the MgAl₂O₄(110) (Fd3̄m)/CsPbBr₃(110) (Pm3̄m) interface was studied in r2SCAN+rVV10, where its work of separation W_sep equals 0.650 J m⁻², its shortest interatomic distance across the interface equals 2.36 Å and its interfacial dipole equals -0.793 eV.
orthorhombic SrO₂ (strontium oxide) in Pnma was studied in r2SCAN, where its V/N equals 17 Å^3/atom. When SrO2 (I4/mmm) is measured, the volume is 13.76 Å³/atom (diffraction).
CaSn2N2 in R-3m was studied in r2SCAN+rVV10 (remark: without LO-TO splitting), where its highest Γ-point phonon frequency equals 561 1/cm.
orthorhombic Sc₃BC₃ in Cmcm was studied in r2SCAN, where its bare Drude plasma energy equals 1.98 eV, its lowest bare plasma energy over all polarisations equals 1.93 eV, its position of the lowest plasmon resonance equals 12.70 eV, its solar absorptance of an opaque sample equals 64 %, its daylight transmittance of a 10 nm film equals 44 % and its width of the hyperbolic frequency range equals 0.00 eV.
orthorhombic MgRuGe₂ (magnesium ruthenium germanide) in Cmcm was studied in r2SCAN, where its lightness (L*) equals 75, its colour parameter a* equals 0.00, its CIELAB b* equals 0.00 and its C* equals 0.00.
trigonal BaSrNiF₆ (barium strontium nickel fluoride) in P3̄1c was studied in r2SCAN+U, where its Pugh ratio (K/G) equals 2.99, its longitudinal acoustic velocity equals 4.40 km/s, its sound velocity vT (shear mode) equals 2.12 km/s, its average acoustic velocity equals 2.38 km/s, its θD equals 272 K and its minimal lattice thermal conductivity (k_min) equals 0.71 W/(m K).
Within optPBE-vdW, tetragonal Li₄PoTe in P4/mmm is found to have a theoretical electronic band gap of 2.3 eV.
tetragonal ordered MnRh₂Ga₀.₅Al₀.₅ in P4/mmm was studied in r2SCAN, where its plasma frequency ωp equals 4.02 eV, its rms band velocity at the Fermi level equals 4.27 ×10⁵ m/s, its product of resistivity and mean free path equals 14.0 ×10⁻¹⁶ Ω m², its minimum plasma frequency equals 3.93 eV, its largest intraband plasma frequency equals 4.06 eV and its ρ0λ along the best axis equals 13.7 ×10⁻¹⁶ Ω m².